## TiO2 (Pbca, 298 K): Molar volume of TiO2 in the rutile structure at 25 C (the volume itself, not a difference), smaller than the 19.33 cm3/mol of brookite (Pbca)
Measured results
value: 18.79 cm3/mol